Computed values

Q: What does r2SCAN+rVV10 give for Cs2BeCrS4 (Fddd) (at 300 K)?
A: The median speed (heat carriers along the worst direction) is 1.1 km/s and the median lifetime (heat carriers along the worst direction) is 9.4 ps.

Experiment gives NaC (Immm) a volume of 18.05 Å³/atom (diffraction).
Task: estimate the HSE06 result for NaC (Immm).
Answer: volume 17.7 Å³/atom

Experimentally, unstrained Nb2O5 (amorphous) has a static permittivity of 40.
Q: What does PBEsol give for niobium pentoxide (Nb2O5) (C2/m, no. 12) (+1.6% uniaxial strain along [100], other dimensions held)?
A: The static dielectric constant is 35.6.

Task: estimate the PBEsol+DMFT result for BaMnO4Pb (I4mm, no. 107).
Answer: largest lasting moment of a d shell in the paramagnet 2.928 μB and largest instantaneous moment of a d shell 3.129 μB